compound	space group	system	experimental value	functional	remark	result
Ga2MnBa4S6F4	#64	(001) surface plane, terminated by half a layer of F over Ga, from the bulk band edges	-	r2SCAN	-	E_vac − E_CBM 2.52 eV
Ag2SeF6	#136	-	-	r2SCAN	-	effective hole mass parallel to the ab plane 1.8 mₑ; hole mass parallel to the c-axis 38 mₑ
PtIr2Sc3	#123	-	-	r2SCAN	-	density of states at the Fermi level with spin-orbit coupling 0.36 per eV per atom; cohesion energy calculated with SO coupling 6.15 eV per atom
α-In2Se3 monolayer (octahedral In down)/TiSe2 interface	-	-	-	r²SCAN+rVV10	-	unrelaxed work of separation W_sep 0.245 J/m2; interlayer spacing at the contact 3.367 Å; WF of the contact 5.528 eV; shift of the vacuum level caused by the 2D overlayer -1.377 eV
kappa-AlCo3C	-	-	-	r²SCAN + SOC	-	spin-only saturation magnetization μ₀M_s 0.65 T
PtOCl3	#13	-	-	r²SCAN+rVV10	-	E_hull 117 meV/atom; atomization energy per atom 3.05 eV per atom; crystallographic density Dx 4.47 g/cc; formation energy per atom including spin-orbit coupling -0.481 eV per atom
CsSbO2	#15	300 K	-	r2SCAN	-	median phonon group velocity (heat-carrying modes, κ_max direction) 1.9 km/s; median relaxation time τ of the heat carriers in the direction of maximum thermal conductivity 3.2 ps
Pt8Ce2P	#38	-	-	r2SCAN	-	Pt–P nearest-neighbor distance 2.21 Å; closest Pt–Pt contact distance 2.66 Å; Ce–Pt nearest-neighbor distance 3.01 Å
RbHoSe2(10-14)/monoclinic ZrO2(110) heterostructure	-	-	-	r²SCAN+rVV10 with HSE06 band edges	4f levels left out	valence band offset Ev(film) − Ev(substrate) 2.24 eV; conduction band offset Ec(film) − Ec(substrate) -0.39 eV
Mg2Ir5AlSi2	P4/mbm	-	-	r2SCAN	-	mean atomic volume 14.7 A^3/atom
AuNb4	#12	(001) surface plane, 5.4 Å thin film	-	PBEsol	-	work function 3.87 eV
TiZrSe5S	#6	-	-	HSE06+D3(BJ)	-	computed energy band gap 0.30 eV
YBa2Se3	#164	-	-	r²SCAN+rVV10	-	CIELAB lightness 34; CIELAB a* (+ red, − green) -2; CIELAB b* (+ yellow, − blue) -18; C* 18
crystalline MoPt on amorphous HfSiO4 with 4.5 O/nm² between them	-	-	-	r²SCAN with HSE06 band edges	a learned potential made the glass; doubtful	hole barrier height 3.674 eV
B20 CoSi	#198	-	-	r2SCAN	-	modulus of rigidity 132 GPa; elastic modulus 337 GPa
GaIn5AsPSb4	#8	+1% strain applied along the [100] axis	-	BEEF-vdW	without LO-TO splitting	highest phonon wavenumber at q = 0 (without LO–TO splitting) 271 1/cm
Ga7Cu2Ca3	#166	-	-	r2SCAN	-	abs. cross section per particle volume (small sphere in water, 400–700 nm) 16 μm²/μm³; abs. cross section per particle volume (small sphere in water, 700–1350 nm) 3.9 μm²/μm³
VTiCs4F10	#12	in the unit cell of Rb4TiVF10	-	PBEsol	-	maximum spin magnetic moment on a single atom 1.676 μB
NbPt3	P21/m	-	-	r2SCAN	metallic, and in good metals electrons carry most of the heat	Pugh's ratio B/G 2.54; longitudinal sound velocity vL 4.80 km/s; shear sound velocity 2.44 km/s; vm 2.73 km/s; Debye characteristic temperature 325 K; minimum lattice thermal conductivity κ_min 0.86 W/m-K
La7In	Fm-3m	neutral In vacancy, 32-atom cell, La-rich	-	r²SCAN+SOC	doubtful	E_form 0.91 eV
In3Zr2Hf4C3	#15	-	-	r2SCAN	-	average Bader volume per Hf atom 14.4 Å³; average Bader volume per Zr atom 14.3 Å³; average Bader volume per In atom 28.2 Å³; average Bader volume per C atom 14.5 Å³
chalcopyrite ZnGeP2	I-42d	temperature: 300	thermal conductivity 35 W/(m K) (in the basal plane, 300 K)	HSE06	-	largest eigenvalue of the κl tensor at 300 K (HSE06 + BTE) 41.89 W/m-K; isotropic average of κl at 300 K in the absence of isotopic disorder (HSE06 Boltzmann transport calculation) 43.84 W/m-K; τ_4ph⁻¹/τ_tot⁻¹ for heat-carrying phonons at T = 300 K (HSE06, Boltzmann equation) 8.0 %; phonon mean free path at which the normalized cumulative κL reaches 0.5 (BTE with HSE06, T = 300 K) 520.7 nm; phonon thermal conductivity along a at 300 K from the BTE with HSE06 force constants 40.20 W/m-K; HSE06-BTE κl ∥ b at 300 K 40.20 W/m-K
RuNi3La4Si4	#115	-	-	r2SCAN	-	N(EF) 0.60 per eV per atom
Sm2O2S	#164	-	-	GW (G₀W₀@r²SCAN)	4f levels left out	computed energy band gap 4.71 eV